Simulation summary

Lu(SeO3)Cl (Pnma) was studied in DFT (r2SCAN), where its strongest infrared line wavenumber equals 655 1/cm, its highest infrared intensity among the vibrational modes equals 979 km/mol, its total infrared absorption intensity equals 3408 km/mol and its frequency of the highest polar LO mode equals 908 1/cm.

NbFe2 (Fd-3m) was studied in DFT (r2SCAN) (remark: metallic, and in good metals electrons carry most of the heat), where its Pugh ratio (K/G) equals 1.98, its speed of sound (longitudinal) equals 6.00 km/s, its S-wave velocity VS equals 3.30 km/s, its Debye-averaged speed of sound equals 3.67 km/s, its T_Debye equals 458 K and its minimum lattice thermal conductivity equals 1.2 W m⁻¹ K⁻¹.

Co4N (Pm-3m) was studied in vdW-DF2, where its density of states within about 0.2 eV of the Fermi energy equals 1.468 states/eV per atom, its spin polarization around the Fermi energy equals -80.58 % and its max. atomic spin moment ms equals 1.916 μ_B. Experiment gives Co4N (Pm-3m) an ordered moment of 1.75 μB (film, for Co, 17 K, polarised neutron reflectivity at 0.5 T).

Co3Pt3Cu (Cm) (+6.75% shear strain between [001] and [010]) was studied in EAM (force field), where its E_strain equals 15.29 meV/atom and its shear stress τ equals 5.816 GPa.

Sc3FeCo2 (P4/mmm) was studied in DFT (r2SCAN), where its largest site-resolved magnetic moment equals 2.80 μ_B, its magnetisation μ0M equals 0.31 T, its unsigned degree of spin polarisation at EF equals 18 % and its FM stabilisation energy against the most favourable competing order equals 5.3 meV per magnetic atom.

Within GW (G₀W₀@r2SCAN), Na6O(SO4)2 (Fm-3m) is found to have a theoretical band-gap energy of 6.4 eV.

Within DFT (r2SCAN), LaYGa2 (Fm-3m) is found to have a real part of the dielectric constant at a wavelength of 633 nm of -6.9 and an imaginary relative permittivity (2nk) at 633 nm of 28.

Within r2SCAN+SOC, VMo3Ga2C2 (P3m1) is found to have an enthalpy of formation of -0.3 eV atom⁻¹.

Y6Fe2Ga (Immm) was studied in DFT (r2SCAN), where its largest site-resolved magnetic moment equals 2.38 μ_B, its magnetisation μ0M equals 0.00 T, its unsigned degree of spin polarisation at EF equals 0.00 % and its FM stabilisation energy against the most favourable competing order equals -7 meV per magnetic atom.

ScInZnSe3 (Cmcm) (+1% biaxial strain in the (010) plane) was studied in DFT (r2SCAN), where its cell length a equals 3.978 Å, its length of lattice vector b equals 14.40 Å, its lattice constant c equals 10.54 Å, its mass per unit volume equals 5.086 g cm⁻³, its mean nearest-neighbor separation equals 2.634 Å and its smallest first-neighbour distance of selenium equals 2.421 Å.

Within DFT (r2SCAN), CmRuCu (Imma) is found to have a main component Vzz of the EFG tensor at Ru of -5.01 ×10²¹ V/m², an EFG asymmetry parameter η at the Ru site of 0.11, a Ru quadrupolar coupling constant CQ (absolute value) of 55.8 MHz, a max. NQR freq. (Ru) of 16.7 MHz, a main component Vzz of the EFG tensor at Cu of -5.47 ×10²¹ V/m² and an EFG asymmetry parameter η at the Cu site of 0.01.

Within DFT (PBEsol), Ag2Sn3PbAs6 (P1) is found to have an enthalpy of formation of 0.1 eV atom⁻¹.